Within r2SCAN meta-GGA, CrErB4 in Pbam is found to have a net moment of the non-4f electrons of 0.00 μB per formula unit. Within HSE06 hybrid DFT, La3PSe2 in P-3m1 is found to have a calculated electronic band gap of 0.00 eV. C13H18BrNO in P2_1 was studied in HSE06 hybrid DFT, where its calculated electronic band gap equals 5.06 eV. When GaMn3 (D0_22, I4/mmm) is measured, the magnetic anisotropy constant is 1 MJ/m³ (298 K). When GaMn3 (I4/mmm) is measured, the ordered moment is 2 μB (powder, for Mn, neutron diffraction). GaMn3 in P6_3/mmc was studied in DFT (PBEsol) (remark: not the ground state), where its near-Fermi-level density of states (DOS, window half-width ≈ 0.2 eV) equals 1.508 states/eV per atom, its spin polarization P close to the Fermi level equals 62.39 %, its maximum local spin moment equals 1.040 Bohr magnetons, its MCA energy (positive for easy-axis anisotropy) equals -0.158 meV per atom, its magnetocrystalline anisotropy energy density (positive for an easy axis) equals -2.228 MJ/m³ and its orbital contribution to the magnetic moment of the most magnetic element equals 0.001 Bohr magnetons. Within r2SCAN meta-GGA, ZnSiS3(110) in C2/m is found to have a surface energy of 0.18 J/m^2. La3SiN4F in Pnma (T/K = 300) was studied in r2SCAN meta-GGA, where its lattice thermal conductivity along the a axis within a single 100 nm grain equals 2.2 W/m-K, its intragranular κ_lat along the b axis (grain size 100 nm) equals 1.9 W/m-K and its c-axis lattice thermal conductivity of a single 100 nm grain equals 1.7 W/m-K. MgV2O4 in C2/c was studied in r2SCAN+U, where its bulk modulus K equals 186 GPa. Within r2SCAN meta-GGA, RhMoV2 in Cmcm is found to have an imaginary dielectric function ε2 (interband only) at 0.5 eV of 84, an imaginary dielectric function ε2 (interband only) at 0.75 eV of 65, an imaginary dielectric function ε2 (interband only) at 1 eV of 55, an imaginary dielectric function ε2 (interband only) at 1.25 eV of 50, an imaginary dielectric function ε2 (interband only) at 1.5 eV of 50 and an imaginary dielectric function ε2 (interband only) at 2 eV of 43. Within r2SCAN+rVV10 shifted to the HSE06 gap, Tl3Pr2TbS6 in C2/m is found to have a nb(589 nm) of 2.76, a RI at 589 nm (along a) of 2.76 and a refractive index at 589 nm normal to the ab plane of 2.81. The point defect v(As) in Mg2CaAs2 in P-3m1 was studied in DD-RSH-CAM (remark: further charges may be stable), where its trap level Et − Ev (2+/+) equals 0.25 eV, its trap depth Ec − Et (2+/+) equals 1.85 eV, its trap level Et − Ev (+/0) equals 2.08 eV and its trap depth Ec − Et (+/0) equals 0.03 eV. Within r2SCAN meta-GGA, PtV12Si3 in Pmmm is found to have an electronic density of states N(EF) with SO coupling of 0.96 per eV per atom and a spin-orbit-corrected cohesive energy E_coh of 5.18 eV per atom. Within HSE06 hybrid DFT, Mn2SiSe4 olivine is found to have a calculated electronic band gap of 1.92 eV. Within r2SCAN+U, V2HfO6 in C2/m (T/K = 600) is found to have a lattice thermal conductivity κL in the a direction of 2.8 W/m-K, a b-direction phonon thermal conductivity kph of 4.5 W/m-K and a lattice thermal conductivity along [001] of 3.8 W/m-K. Within DFT (PBEsol), Sb3TeSe in P2/m (remark: doubtful: the cells may differ in a second way, such as a distortion that only some of them made, so their differences needn't come from the stated change) is found to have a Sb3Te2–Sb3Se2 mixing energy (R-3m endmembers as reference) of 7.492 meV per atom. Within r2SCAN meta-GGA, Sc3YP4 in Cmmm is found to have an enthalpy of formation of -1.71 eV per atom. V3UO10 in P-1 was studied in r2SCAN+U, where its ratio of bulk modulus to shear modulus equals 1.87, its speed of longitudinal sound waves equals 6.03 km/s, its vt equals 3.37 km/s, its mean acoustic wave velocity equals 3.75 km/s, its θ_Debye equals 485 K and its κL,min equals 1.3 W/m-K. Within r2SCAN meta-GGA, IrCuCa3O6(110) in C2/c (CaO-terminated, with O beneath, from the bulk band edges) is found to have an E_vac − E_CBM of 3.42 eV. Pd2BaO3 in I4_1/amd was studied in r2SCAN meta-GGA, where its mean force-constant self-term for Ba equals 63 N/m, its mean force-constant self-term for Pd equals 356 N/m and its mean force-constant self-term for O equals 206 N/m. Within r2SCAN meta-GGA, Zn2SiO4-I(10-11) (terminated by O (out of ZnO), with Zn, Zn, O, Si, 2 O (out of 3 O) and 3 O beneath, from the bulk band edges) is found to have an E_vac − E_CBM of 4.26 eV. Interstitial O in ErPO4 in I41/amd was studied in r2SCAN with HSE06 band edges, where its unpaired electron count at charge +1 equals 1, its unpaired electron count at charge 0 equals 0.00, its unpaired electron count at charge -1 equals 1 and its unpaired electron count at charge -2 equals 0.00. Li2LaGaS4 in I-42m was studied in HSE06 hybrid DFT, where its calculated smallest valence-to-conduction band separation at the same k-point equals 3.24 eV, its volumetric mass density equals 3.66 g/cm³ and its energy relative to competing phases equals 30 meV per atom. Within MACE-MPA-0 (machine-learned potential), Ca4IrRhAg2N2 in I4/mmm is found to have a Hill-averaged shear modulus GH of 34.53 GPa, a VRH-averaged elastic modulus E of 88.72 GPa, a maximum zone-centre phonon frequency ω_max of the modelled cell of 693.1 cm⁻¹, a Ca2RhAgN–Ca2IrAgN mixing energy (P4/mmm endmembers as reference) of -8.581 meV per atom, a Poisson's ratio (Hill) of 0.285 and a polycrystalline P-wave velocity of 4.385 km/s. Ru8Co in I4/mmm was studied in DFT (PBEsol), where its near-Fermi-level density of states (DOS, window half-width ≈ 0.2 eV) equals 1.105 states/eV per atom. Within HSE06 hybrid DFT, Be3YAs3 in R-3 is found to have a calculated smallest valence-to-conduction band separation at the same k-point of 1.47 eV, a calculated SOC-corrected band gap of 0.62 eV and a calculated minimum vertical band gap in the presence of SOC of 1.35 eV. Zr-terminated SrZrO3 (101) (orthorhombic perovskite structure) with a Ni (111) overlayer was studied in r2SCAN+rVV10 (remark: this method failed a lab check: a work of adhesion's change between two substrates), where its W_sep equals 1.54 J/m^2, its metal–substrate work of adhesion Wa (not exceeding 2σ_metal) equals 1.54 J/m^2 and its contact angle θ equals 112 deg. Pd6Sb2As in P-62m was studied in r2SCAN meta-GGA, where its plasma frequency equals 4.93 eV, its rms electron group velocity at EF equals 4.83 ×10⁵ m/s, its ρ0 × λ equals 12.0 ×10⁻¹⁶ Ω m², its minimum plasma energy ħω_p equals 4.39 eV, its largest intraband plasma frequency equals 5.18 eV and its product of bulk resistivity and mean free path (ρ0λ) along the optimal axis equals 11.2 ×10⁻¹⁶ Ω m². Within r2SCAN meta-GGA, Ca4MgF10 in I4/m is found to have an effective mass of electrons of 0.58 m_e. Fe2Ni5Al in I4/mmm was studied in r2SCAN meta-GGA, where its d ln μ/d ln V of the magnetic moment μ equals 0.90 and its inverse volume compressibility equals 193 GPa. Within r2SCAN meta-GGA, HfPbF6 in Cmme is found to have a volumetric mass density of 7.42 g/cm³, an energy relative to competing phases of -14 meV per atom and a cohesive energy (E_coh) of 5.35 eV per atom. Within r2SCAN+U, Cs2Mn(SO4)2·6H2O in P21/c is found to have a bulk modulus K of 25 GPa. Within r2SCAN meta-GGA, Na3PaSn2S6 in C2/m is found to have a hull distance of 19 meV per atom, a cohesive energy (E_coh) of 4.10 eV per atom, a volumetric mass density of 4.24 g/cm³ and a ΔEf with SOC of -1.277 eV per atom. Within r2SCAN-L, W3VCN in Imm2 is found to have a near-Fermi-level density of states (DOS, window half-width ≈ 0.2 eV) of 0.400 states/eV per atom.